DFT results

r²SCAN gives monoclinic Ag1 F8 Pu2 [C2/m] a nearest neighbours (Pu–F) of 2.24 Å, a nearest neighbours (F–F) of 2.34 Å and a nearest neighbours (Ag–F) of 2.43 Å.

MS0 gives orthorhombic Ga1 Mn2 Zn5 [Pbam] a density of states within about 0.4 eV of the Fermi level of 0.404 states/eV per atom, a spin polarisation near the Fermi level of -38.81 % and a largest spin moment on one atom of 3.405 μB.

r2SCAN+rVV10 and r2SCAN gives triclinic In2 S5 Te1 [P1] (remark: signs depend on the cell's orientation) a piezoelectric stress coefficient (e11) of 0.73 C/m², a piezoelectric stress coefficient (e12) of -0.14 C/m², a piezoelectric stress coefficient (e13) of 0.51 C/m², a piezoelectric stress coefficient (e14) of 0.02 C/m², a piezoelectric stress coefficient (e15) of -0.19 C/m² and a piezoelectric stress coefficient (e16) of -0.10 C/m².

r²SCAN predicts that orthorhombic Ag5 Au2 Ge1 [Pbam] has a permittivity at 633 nm (ε1) of -16 and a permittivity at 633 nm (ε2) of 14.

PET-OMAD-S+D3(BJ) (machine-learned potential) predicts that AgAu3Sn2S4Te2 [P1] (remark: doubtful: the cell and its end members may not have kept one structure) has an energy of mixing from Ag2SnS2Te and Au2SnS2Te in the Cmc21 structure of 14.65 meV/atom.

r2SCAN+U gives orthorhombic Ag2 F7 Ni1 Sc1 [Imm2] a highest mode slope of 7.4 cm-1/GPa, a highest mode Gruneisen parameter of 0.94, a least Gruneisen parameter of modes from 50 cm-1 of -2.3 and a bulk modulus of 71 GPa.

AM05 gives alpha-niobium subcarbide [Pnma] a density of states within about 0.4 eV of the Fermi level of 0.475 states/eV per atom.

r²SCAN gives monoclinic As3 K1 Mg3 O12 Pd1 [C2/c] an electrons per atom (filled shells, As 4p) of 1.2, a band centre from the valence band top (filled shells, As 4p) of -6.44 eV, an electrons per atom (filled shells, O 2p) of 5.1 and a band centre from the valence band top (filled shells, O 2p) of -4.17 eV.

r²SCAN predicts that orthorhombic magnesium ditantalate [Pmn21] (remark: signs depend on the cell's orientation) has a Pockels coefficient (r33) of -16.1 pm/V, a Pockels coefficient (r42) of -8.21 pm/V, a Pockels coefficient (r23) of -3.82 pm/V, a Pockels coefficient (r51) of 1.05 pm/V and a Pockels coefficient (r13) of 0.12 pm/V.

RPBE predicts that trigonal Al3 Au2 Bi1 (0001) [P-3m1] (slab: large) has an adsorption energy of O by RPBE of 1.52 eV.

r²SCAN gives rhombohedral H1 La2 N1 [R-3m] a density of 6.58 g/cm³, an energy above competing phases of 20 meV/atom, a cohesive energy of 4.79 eV/atom and a states at Fermi level of 0.45 per eV per atom.

r2SCAN+U and HSE06 predicts that tetragonal K11 Li1 Mn4 O16 [I-42m] (remark: has imaginary modes) has an electronic permittivity of 2.76, a refractive index of 1.66, a birefringence of 0.002, a reflectance below the gap of 0.062, an electronic polarisability of 47.0 Å³ per formula unit and a highest polar longitudinal frequency of 857 cm-1.

r²SCAN gives Rb3KLi2Fe2F12 [R3m] a density of 3.86 g/cm³, an energy above competing phases of 6 meV/atom and a cohesive energy of 4.27 eV/atom.

r2SCAN+U gives triclinic Mn2 O24 P6 Sb1 V3 [P1] a magnetisation of 0.052 T.

r²SCAN gives Y(SeO3)F [P21/c] a nearest neighbours (Se–O) of 1.68 Å and a nearest neighbours (Y–F) of 2.20 Å.

r²SCAN gives orthorhombic As1 Cu1 Mg1 [Pnma] a density of 5.53 g/cm³, an energy above competing phases of 18 meV/atom and a cohesive energy of 3.25 eV/atom.

r²SCAN gives hexagonal Ba1 Pt2 Zn3 [P6/mmm] a states at the Fermi level per eV per atom of its element (Ba 5d) of 0.56, a states at the Fermi level per eV per atom of its element (Pt 5d) of 0.15 and a states at the Fermi level per eV per atom of its element (Zn 3d) of 0.009.

r²SCAN gives Sr2PdP2 [C2/m] a permittivity at 633 nm (ε1) of 6.8 and a permittivity at 633 nm (ε2) of 8.3.

r2SCAN+rVV10 gives monoclinic potassium hexaiodotechnetate [P21/c] a net moment of 0.00 μB per atom.

r2SCAN+rVV10 gives monoclinic Pr2 S6 Tb1 Tl3 [C2/m] a mean Bader basin volume (Tl) of 30.3 Å³, a mean Bader basin volume (Pr) of 19.8 Å³, a mean Bader basin volume (Tb) of 16.4 Å³ and a mean Bader basin volume (S) of 30.3 Å³.

r²SCAN gives Cu2GeTe3 [Imm2] (at 2 GPa) a lattice constant a of 4.242 Å, a lattice constant b of 12.52 Å, a lattice constant c of 5.861 Å, a density of 6.217 g/cm³, a mean distance to the nearest neighbour of 2.537 Å and a mean distance from the Ge site to its 4 nearest neighbours of 2.637 Å. Experiment gives Cu2GeTe3 (Imm2) a = 4.212 Å (X-ray powder diffraction, on the paper's own axes). Experiment gives Cu2GeTe3 (phase not stated) at ambient pressure a density of 6.13 g/cm³ (300 K).

r2SCAN+rVV10 with HSE06 band edges gives the tetragonal barium orthoplumbate (001)/cubic strontium titanate (100) interface a valence offset (film less substrate) of -0.487 eV and a conduction offset (film less substrate) of -1.41 eV.

r²SCAN gives orthorhombic Hf2 K2 O5 [Pnna] a gap slope with pressure of 8.8 meV/GPa, a calculated gap slope with log volume of -0.80 eV, a calculated least direct gap slope with log volume of -0.98 eV and a hydrostatic bulk modulus of 90.9 GPa.

HSE06 predicts that the Ta 4f7/2 core level of TaB [Cmcm] has a binding energy from the Fermi level of 22.52 eV.

r²SCAN gives monoclinic Cu7 Pd5 [C2/m] a states at the Fermi level of 0.32 per eV per atom.

rSCAN gives Heusler TiCo2Sn (under biaxial strain of +3% in the (110) plane) a net moment of 0.50 μB per atom. As measured, unstrained TiCo2Sn (L2_1 Heusler, Fm-3m) has a saturation moment per atom of 0.4925 μB (5 K, SQUID magnetometry).

r²SCAN predicts that CsYP4O12 [P21/c] has a mean Bader charge (Cs) of 0.91 e, a mean Bader charge (Y) of 2.41 e, a mean Bader charge (P) of 3.87 e and a mean Bader charge (O) of -1.57 e.

r²SCAN predicts that trigonal Ca1 O6 Pd1 Se1 [P312] has a gap slope with pressure of 17.2 meV/GPa, a calculated gap slope with log volume of -1.90 eV, a calculated least direct gap slope with log volume of -2.27 eV and a hydrostatic bulk modulus of 111 GPa.

r²SCAN gives TaMn3Rh4 [P4/mmm] an electrons per atom (filled shells, Ta 5d) of 3.7, a band centre from the Fermi level (filled shells, Ta 5d) of -3.58 eV, an electrons per atom (filled shells, Mn 3d) of 5.5, a band centre from the Fermi level (filled shells, Mn 3d) of -2.85 eV, an electrons per atom (filled shells, Rh 4d) of 8.4 and a band centre from the Fermi level (filled shells, Rh 4d) of -3.00 eV.

r²SCAN gives ScPdPt6 [P4/mmm] a bulk modulus of 232 GPa.

r²SCAN gives tetragonal Cr1 Ir1 Mn2 [P4/mmm] a nearest neighbours (Cr–Mn) of 2.64 Å and a nearest neighbours (Mn–Ir) of 2.64 Å.

r²SCAN gives triclinic Au1 Cu2 F6 [P-1] a calculated band gap with spin-orbit coupling of 0.00 eV.